Calculated properties

- 25Ta2O5·50ZrO2·25GeO2 glass: r2SCAN+rVV10 (remark: a learned potential made the glass) k_min(300 K) in the Cahill-Pohl model 0.87 W/(m·K), high-temperature limit of the Cahill-Pohl minimum thermal conductivity 0.95 W/(m·K), longitudinal sound velocity 4.52 km/s, shear sound velocity 2.49 km/s
- BNbO4 in F-43m: r2SCAN atomic volume 18.3 Å3/atom; vs measured: BNbO4 (I41/amd): volume = 8.81 Å³/atom (diffraction)
- Y2LaNi in P4mm: PBEsol lowest zone-center optical phonon frequency (negative if imaginary) 52.37 cm⁻¹
- ZnIn2SeS3 in P1: r2SCAN and r2SCAN+rVV10 maximum polar LO phonon wavenumber 347 cm⁻¹
- Au2O(TeO3)2 in Pba2: r2SCAN+rVV10 shifted to the HSE06 gap static index of refraction (electronic only) 2.31, electronic dielectric constant 5.32, refractive index at a wavelength of 589 nm 2.42, long-wavelength birefringence 0.181, birefringence value (Δn) at λ = 589 nm 0.206, direct absorption onset at α = 1 μm⁻¹ 3.21 eV
- GaBNAs in P-6m2, pressurized to 1.5 GPa: r2SCAN+D3(BJ) lowest zone-center optical phonon frequency (negative if imaginary) 36.80 cm⁻¹
- Hf2GaC(10-14) surface in R-3m, Hf-terminated, with GaC beneath: r2SCAN directionally averaged tensile surface stress 2.1 N/m
- Ba2NiTeO6 in R-3m: HSE06 electronic dielectric constant 3.84, refraction index 1.96, Δn 0.047, electronic zero-frequency reflectivity R(0) 0.105, clamped-ion polarisability 16.2 Å³ per formula unit
- V2ZnN in R-3m, neutral zinc vacancy defect, 28-atom supercell, referenced to the pure elements: LDA (remark: doubtful: it includes the strain energy of another functional's geometry) defect formation enthalpy ΔHf 2.22 eV
- RbVS2 in C2/c: r2SCAN+rVV10 shifted to the HSE06 gap refractive index n for 589 nm light polarised at 6° to the c axis 2.15, refractive index for 589 nm light polarised at an angle of 36° to the a-axis 2.43, index of refraction at 589 nm for light polarized almost perpendicular to the ac-plane 5.09
- Cu2ZnSnSeS3 in P1, electrons as charge carriers: r2SCAN with spin–orbit coupling (remark: The undoped crystal's own electrons and holes change the coefficient by 10 μV/K or more up to 10¹⁸ per cm³ at 600 K and up to 10¹⁹ at 900 K, and the second set's often at heavier doping and lower temperature too. Those values hang on the gap, and on giving electrons and holes the same relaxation time. r2SCAN usually makes a gap too narrow. HSE06 gives these bands a gap of 1.16 eV) highest power factor normalised by the relaxation time at 300 K with a Seebeck coefficient of magnitude no less than 100 microvolts per K 1.2 ×10¹⁰ W/(m K² s), highest power factor normalised by the relaxation time at 600 K with a Seebeck coefficient of magnitude no less than 100 microvolts per K 4.2 ×10¹⁰ W/(m K² s)
- Si2Te in Cmcm: r2SCAN+rVV10 average self-force constant of Si 203 N/m, average self-force constant of Te 113 N/m
- Ba2SiO2S2 in P2_1/m: r2SCAN constant-volume specific heat capacity at 298 K 0.363 J/(g K)
- RbTlBiF6(100) surface in P2_1/c: r2SCAN E_vac − E_VBM 6.77 eV
- Sr4GaTaO8 in Cmmm: r2SCAN with spin–orbit coupling SOC-induced valence-band spin splitting 0.00 meV, valence-band spin-splitting strength αv 0.00 eV Å, conduction-band spin splitting 0.00 meV, linear spin-splitting coefficient of the conduction band 0.00 eV Å
- Ga2Se3(010)/ScNiSb(110), fit 2: r2SCAN+rVV10 with HSE06 band edges valence band step from ScNiSb to Ga2Se3 -1.02 eV, conduction band step from ScNiSb to Ga2Se3 0.679 eV
- HfV4Ru5 in P4/mmm: r2SCAN C11 402 GPa, C12 148 GPa, C13 181 GPa, C33 322 GPa, C44 76.5 GPa, C66 82.9 GPa
- BaAgIn2Pb in I4mm: r2SCAN interband part of Im ε(ω) at a photon energy of 0.5 eV 73, interband part of Im ε(ω) at a photon energy of 0.75 eV 25, interband part of Im ε(ω) at a photon energy of 1 eV 21, interband part of Im ε(ω) at a photon energy of 1.25 eV 25, interband part of Im ε(ω) at a photon energy of 1.5 eV 32, interband part of Im ε(ω) at a photon energy of 2 eV 22
- finnemanite (Pb5As3O9Cl): HSE06 calculated minimum direct band gap 3.78 eV, calculated band gap including spin-orbit coupling 3.40 eV, calculated direct band gap with SOC 3.54 eV
- HfNi3Si4 in Pm: r2SCAN (remark: doubtful: it includes the strain energy of another functional's geometry) heat of formation -0.42 eV atom⁻¹
- Hf2(PO4)2(SO4) in Cc: r2SCAN atomization energy per atom with SOC 6.02 eV atom⁻¹
- Bi3GaS6 in Cmc2_1: r2SCAN+rVV10 gallium electric field gradient (Vzz) -3.47 ×10²¹ V/m², (Vxx − Vyy)/Vzz at the Ga site 0.03, Ga quadrupolar coupling constant CQ (absolute value) 14.4 MHz, Ga NQR frequency ν_NQR (highest line) 7.18 MHz
- ZrAg2Au in I4/mmm: MACE-MPA-0 (machine-learned potential) heat of formation -0.16 eV atom⁻¹
- SrSn2I6 in C2/m: r2SCAN+rVV10 me* 0.60 m0